Simulation summary

ScSb3Te6 [P21/c]
functional: r2SCAN+rVV10
average volume per atom: 32.5 Å³ per atom

Bi2Se2S [Pnma]
functional: r²SCAN
ΔH_f: -0.42 eV atom⁻¹

CrFe2Zn [Cmmm]
functional: r2SCAN with spin–orbit coupling
Cr orbital moment for magnetization along the b axis: -0.011 μ_B
m_L(Cr) with spins along the c direction: 0.004 μ_B

La4COS2 [P2/m]
functional: r²SCAN
DOS at the Fermi level: 0.39 per eV per atom

ordered Mg0.4Cd0.6S0.4Te0.6 [Imm2]
functional: PET-MAD-S 1.6+D3(BJ) (machine-learned potential)
remark: without LO-TO splitting
highest Γ-point phonon frequency: 348 cm-1

PbGe3Si [Imm2], +1.5% [010] uniaxial strain
functional: PBEsol
lowest zone-centre optic mode frequency (negative when imaginary): 29.62 cm-1

ZnInGaS4 [I-4]
functional: r²SCAN
first moment of the normalized zinc partial phonon density of states: 145 cm-1
first moment of the normalized indium partial phonon density of states: 127 cm-1
first moment of the normalized gallium partial phonon density of states: 184 cm-1
first moment of the normalized sulfur partial phonon density of states: 260 cm-1

C6H6As2Cl4N2 [P-1]
functional: r2SCAN+rVV10
shortest C–H bond length: 1.08 Å
shortest C–N bond length: 1.34 Å
shortest As–N bond length: 1.84 Å
shortest As–Cl bond length: 2.22 Å

HoIrIn [P-62m], (10-10) surface plane, outermost layer Ho, subsurface Ir
functional: r²SCAN
Δz of surface Ho (positive away from the slab center): -0.23 Å

Rb3NdV2O8 [P-3m1]
functional: HSE06
remark: 4f levels left out
calculated energy band gap: 4.97 eV

Sr6SnO8 [Fm-3m], Sn_Sr defect
functional: r2SCAN with HSE06 band edges
remark: further charges may be stable
(+2/0) CTL above the VBM: 2.61 eV
(+2/0) CTL below the CBM: 1.36 eV

V3WIr4 [Cmmm]
functional: r²SCAN
ΔH_f: -0.49 eV atom⁻¹

AgAlGeSe4 [I-4]
functional: r²SCAN
long-wavelength index of refraction (isotropic average): 2.641

ScAu [Pm-3m]
functional: HSE06+D3
unit-cell parameter a: 3.332 Å
lab value: a = 3.369 Å (experimental lattice constant quoted from earlier work)

Ca2NdNbO6 [Pc]
functional: HSE06
remark: 4f moments left out
net magnetic moment μ: 0.00 μB per atom

Al2SiTe [I-42d], H_i defect, growth conditions most conducive to defect formation
functional: r2SCAN+rVV10 with HSE06 band edges
defect formation energy at mid-gap: 1.38 eV

scandium aluminate (ScAlO3) [P21/m], biaxially strained by -1.5% in the (100) plane
functional: HSE06
calculated energy band gap: 6.72 eV

RbKUBr6 [P-31c]
functional: HSE06
calculated energy band gap: 3.18 eV

Co2PtPd [P4/nmm]
functional: SevenNet-l3i5 (machine-learned potential)
lowest zone-centre optic mode frequency (negative when imaginary): 53.93 cm-1

body-centered cubic rubidium
functional: r²SCAN
modulus of rigidity (G): 0.9 GPa
Young's modulus E: 2.5 GPa
Poisson's ratio (μ): 0.34
ρ: 1.50 g/cc
bulk modulus B: 2.6 GPa
universal anisotropic index: 4.2
lab value: shear modulus = 0.91 GPa (bcc, 298 K), Young's modulus = 2.35 GPa (bcc, 298 K), Poisson's ratio = 0.352 (Voigt-Reuss-Hill average of measured elastic constants), density = 1.53 g/cm³ (bc cubic, 293 K), bulk modulus = 3 GPa

BaSn3O4 [P-62c], (10-10) surface plane, outermost layer Sn, subsurface 2 O, from the bulk band edges
functional: HSE06
VBM depth below vacuum: 5.35 eV

Na2ZnGe [Cmcm]
functional: r2SCAN with spin–orbit coupling
remark: The undoped crystal's own electrons and holes change the coefficient by 10 μV/K or more up to 10²⁰ per cm³ at 300 K, up to 10²⁰ at 600 K and up to 10²⁰ at 900 K, and the second set's often at heavier doping and lower temperature too. Those values, of which some even have their sign reversed, hang on the overlap, and on giving electrons and holes the same relaxation time. r2SCAN can close a real gap. HSE06 gives these bands no gap
undoped Seebeck coefficient at 300 K in the density-of-states scattering model: 14 μV K⁻¹
undoped Seebeck coefficient at 600 K in the density-of-states scattering model: 10 μV K⁻¹
undoped Seebeck coefficient at 900 K in the density-of-states scattering model: -5 μV K⁻¹

FeInO [P4/mmm]
functional: r2SCAN+rVV10
plasma energy ħω_p: 5.08 eV
root-mean-square Fermi velocity: 6.54 ×10⁵ m/s
interconnect figure of merit ρλ: 14.9 ×10⁻¹⁶ Ω m²
smallest principal plasma frequency: 1.70 eV
largest principal plasma frequency: 6.11 eV
resistivity–mean free path product along the best axis: 10.6 ×10⁻¹⁶ Ω m²

CaY3Te3I2 [R3m]
functional: r2SCAN+rVV10, for the best-conducting or the mean polarisation
remark: above a zero of ε1 at 1.67 eV that is too damped to count
energy ħω_pl of the lowest plasma resonance (highest-conductivity or mean polarisation): 2.16 eV

Ag12In3Bi [Im-3m], -3.6% [001] uniaxial strain
functional: r²SCAN
remark: doubtful: the k-mesh, or the interpolation on it, may be too coarse
density of states within about 0.4 eV of the Fermi energy: 0.296 states/eV per atom

Hf2AlSi2 [Immm], biaxially strained by -1.6% in the (010) plane
functional: r²SCAN
lowest zone-centre optic mode frequency (negative when imaginary): 93.20 cm-1

La2Y4Sb3N2 [I4/mmm]
functional: r2SCAN+rVV10
number of electrons in occupied 5s states per Sb atom: 1.5
occupied Sb 5s band center relative to the Fermi level: -9.79 eV
number of electrons in occupied 5p states per Sb atom: 3.8
occupied Sb 5p band center relative to the Fermi level: -2.98 eV
number of electrons in occupied 2p states per N atom: 4.1
occupied N 2p band center relative to the Fermi level: -3.48 eV

manganese tungstate (MnWO4) [P2/c]
functional: revTPSS
remark: without LO-TO splitting
highest Γ-point phonon frequency: 795 cm-1
lab value: highest zone-centre phonon = 885 cm⁻¹ (Raman and IR spectroscopy)

delta′-dititanium nitride, N–Ti antisite pair, charge: 0
functional: r²SCAN
remark: ends as another defect, in which an exchanged atom lies far from the site that it was given
site-exchange energy for two neighboring atoms: 8.75 eV

MnGaF5 [C2/c]
functional: r2SCAN+U
ΔH_f: -2.92 eV atom⁻¹

AlTiN2 [P4/mmm]
functional: r²SCAN
plasma energy ħω_p: 5.94 eV
root-mean-square Fermi velocity: 6.98 ×10⁵ m/s
interconnect figure of merit ρλ: 9.85 ×10⁻¹⁶ Ω m²
smallest principal plasma frequency: 5.54 eV
largest principal plasma frequency: 6.13 eV
resistivity–mean free path product along the best axis: 9.58 ×10⁻¹⁶ Ω m²

TiVO4 [C2]
functional: r2SCAN+U
number of electrons in occupied 3d states per Ti atom: 1.9
Ti 3d-band center vs. VBM (occupied states): -4.79 eV
number of electrons in occupied 3d states per V atom: 2.9
V 3d-band center vs. VBM (occupied states): -3.80 eV
number of electrons in occupied 2p states per O atom: 4.9
O 2p-band center vs. VBM (occupied states): -3.99 eV